PbCdSe2 [Pmmn]
functional: r2SCAN+rVV10
E_f: -0.6 eV atom⁻¹

monoclinic In5GaSb6 [C2]
functional: r2SCAN+D4
E_f: -0.2 eV atom⁻¹

Sc2Ni3Cu4 [Fmmm]
functional: DFT-r2SCAN
E_f: -0.3 eV atom⁻¹

rhombohedral MgCN2 [R-3m]
functional: r2SCAN+rVV10
E_f: -0.8 eV atom⁻¹
lab value: formation enthalpy -61 kcal/mol (298 K)

orthorhombic Fe5Ir3 [Cmmm]
functional: r2SCAN+rVV10
E_f: -0.2 eV atom⁻¹

Ca2ZrTiAs4 [P2/m]
functional: DFT-r2SCAN
E_f: -1.3 eV atom⁻¹

tetragonal Pt2WO5 [I41/a]
functional: DFT-r2SCAN
E_f: -1.1 eV atom⁻¹

orthorhombic Au12InSb3 [Fmm2]
functional: PET-OMat-S (machine-learned potential)
remark: doubtful: it relaxed to a cell whose proportions differ from the given one's by over 8%
E_f: 0.0 eV atom⁻¹

monoclinic Zr7As4 [C2/m]
functional: DFT-r2SCAN
E_f: -1.1 eV atom⁻¹

Al2MoTe4 [R-3]
functional: r2SCAN+rVV10
E_f: -0.3 eV atom⁻¹

V2AlC MAX phase [P63/mmc]
functional: DFT-r2SCAN
E_f: -0.6 eV atom⁻¹
lab value: formation enthalpy -188.3 kJ/mol (298 K, from measured equilibrium temperature)

rhombohedral Hg5Se4Te [R3m]
functional: PET-OMAD-S (machine-learned potential)
E_f: -0.2 eV atom⁻¹

orthorhombic HfTi2C3 [Immm]
functional: DFT-r2SCAN
E_f: -1.0 eV atom⁻¹

Pd4Cu3 [C2/m]
functional: DFT-r2SCAN
E_f: -0.1 eV atom⁻¹

tetragonal NbVMo2 [P4/mmm]
functional: DFT-r2SCAN
E_f: -0.1 eV atom⁻¹

orthorhombic TlCaGaO4 [Cmcm]
functional: DFT-r2SCAN
E_f: -1.9 eV atom⁻¹